1. tetragonal TaTiF7 (space group I4/mmm): r2SCAN+U+rVV10 V/N 12.4 Å3/atom
2. YMnRhGe2 (space group I-4m2): r²SCAN shear modulus 65.1 GPa, elastic modulus (E) 165 GPa, Poisson's ratio 0.27, crystallographic density Dx 7.43 g/cc, bulk modulus (K) 121 GPa, universal anisotropic index 0.04
3. rhombohedral NpCsCl6 (space group R-3m): r2SCAN+rVV10 shifted to the HSE06 gap refractive index in the long-wavelength limit 1.84, electronic dielectric constant 3.37, real part of the complex refractive index at 589 nm 1.90, zero-frequency electronic birefringence Δn(0) 0.048, birefringence at 589 nm 0.061, photon energy at which the direct absorption coefficient reaches 1 μm⁻¹ 3.23 eV
4. triclinic LaNbO6Te (space group P-1), p-type conduction: HSE06 + spin-orbit coupling (remark: The holes are so heavy that they may hop rather than move in bands, which the calculation assumes) Seebeck coefficient at 900 K and a carrier concentration of 1e+18 cm⁻³ 754 μV/K, Seebeck coefficient at 900 K and a carrier concentration of 1e+19 cm⁻³ 556 μV/K, Seebeck coefficient at 900 K and a carrier concentration of 1e+20 cm⁻³ 357 μV/K, Seebeck coefficient at 900 K and a carrier concentration of 1e+21 cm⁻³ 156 μV/K
5. Sr2Ni3ZnGe4 (space group P-4m2): r²SCAN (remark: metallic, and in good metals electrons carry most of the heat) Pugh ratio (K/G) 1.90, vl 4.81 km s⁻¹, speed of sound (transverse waves) 2.67 km s⁻¹, mean sound velocity vm 2.98 km s⁻¹, θD 340 K, κL,min 0.83 W m-1 K-1
6. cubic VO2 (space group Fm-3m), same cell size and shape as CrO2: LDA magnetization M 0.33 Bohr magnetons per atom
7. monoclinic VSn2F6 (space group C2/c): r2SCAN + spin-orbit coupling orbital magnetic moment of vanadium with spins along the b axis -0.028 μB
8. triclinic C14H16N2O8Zn (space group P-1): r2SCAN+rVV10 elastic modulus c24 -3.0 GPa, elastic modulus c25 1.3 GPa, elastic modulus c26 -6.2 GPa, elastic modulus c34 -26.2 GPa, elastic modulus c35 13.8 GPa, elastic modulus c36 -2.9 GPa
9. monoclinic NiPt2Ti3Si3 (space group Cm): SevenNet-l3i5 (machine-learned potential) bulk elastic modulus 165 GPa
10. Sr2V0.5Cr0.5O4 (space group I4/mmm), random alloy: HSE06 calculated band gap Eg 1.55 eV
11. monoclinic CuLiNaBr3 (space group P2_1/m): r2SCAN + spin-orbit coupling valence-band spin splitting 0.00 meV, spin-splitting coefficient αVB 0.00 eV Å, conduction-band spin splitting 0.00 meV, SOC-induced spin-splitting parameter α (conduction band) 0.00 eV Å
12. HfAs2 (space group Pnma): r2SCAN+rVV10 formation enthalpy -0.88 eV per atom
13. monoclinic Fe9Ca2O13 (space group C2/m): HSE06 calculated band gap Eg 0.00 eV
14. PtCu5 (space group C2/m): r²SCAN ε2 at 3 eV excluding the intraband (Drude) term 9.5, ε2 at 5 eV excluding the intraband (Drude) term 5.4
15. orthorhombic RhSbO4 (space group Cmmm): PET-OMat-S (machine-learned potential) V/N 11.5 Å3/atom
16. Mg3MoO6 (space group R-3): HSE06 calculated minimum vertical gap between the valence and conduction bands 3.96 eV
17. Ba2CuAgC (space group P4/mmm): PBEsol bulk elastic modulus 50 GPa
18. monoclinic ordered Ba0.5Sr0.25Ca0.25O (space group P2/m): r²SCAN me* 0.57 m_0
19. Ruddlesden–Popper TiPrNaO4, electron carriers: HSE06 maximum power factor divided by relaxation time at 300 K 8.9 ×10¹⁰ W/(m K² s), maximum power factor divided by relaxation time at 600 K 17 ×10¹⁰ W/(m K² s), maximum power factor divided by relaxation time at 900 K 25 ×10¹⁰ W/(m K² s)
20. Mn2SiO4 (space group Pnma): HSE06 bulk elastic modulus 126 GPa; vs experimental value: bulk modulus = 128.8 GPa (olivine, single crystal, 298 K, adiabatic, Hill average of single-crystal constants, resonance)
21. Mg2Ga5 (space group I4/mmm): HSE06 near-Fermi-level density of states (DOS, window half-width ≈ 0.4 eV) 0.204 states/eV per atom
22. AuCl3 (space group P21/c), +3% shear strain between [001] and [010]: LDA (VWN) calculated direct band gap 1.175 eV
23. tetragonal IrFe2Ti (space group P4/mmm): r²SCAN ε2 at 3 eV excluding the intraband (Drude) term 22, ε2 at 5 eV excluding the intraband (Drude) term 8.4
24. monoclinic Mo2Pr2C3 (space group P2_1/c): r²SCAN (remark: 4f moments left out) magnetization M 0.00 Bohr magnetons per atom
25. 4H-Si (space group P6_3/mmc): r2SCAN, quasi-harmonic to first order αc (300 K, r²SCAN) 2.9 ×10⁻⁶ K⁻¹; vs experimental value: Si (Fd-3m): linear thermal expansion coefficient = 2.616 10⁻⁶/K (300 K, handbook value)
26. cubic Y3SiC (space group Pm-3m): MACE-MPA-0 (machine-learned potential) lowest ω_opt(Γ) (< 0 if imaginary) 99.27 1/cm
27. cubic ZnMgC (space group F-43m): PBEsol V/N 12.0 Å3/atom
28. AgBi4Te7 (space group P-3m1): r2SCAN+rVV10 crystallographic density Dx 7.73 g/cc
29. α-AlCuCl4: r²SCAN n-type DOS effective mass 0.42 m_0, effective DOS Nc (T = 300 K) 6.8e+18 per cm³, energy separation to the next conduction band 1.32 eV, hole eff. mass 11 m_0, density-of-states mass md* for holes 7.2 m_0, 300 K effective density of valence-band states NV 4.9e+20 per cm³
30. hexagonal VP (10-10) on a tetragonal BiOCl (001) substrate: r2SCAN+rVV10 shortest nearest-neighbour distance across the interface 3.12 angstrom
31. monoclinic MnC2O4·2H2O: r2SCAN+U+rVV10 bulk elastic modulus 32 GPa
32. BaCaFe4O7 (space group Cc): r2SCAN+U average Bader charge of Ba 1.60 e, average Bader charge of Ca 1.61 e, average Bader charge of Fe 1.55 e, average Bader charge of O -1.34 e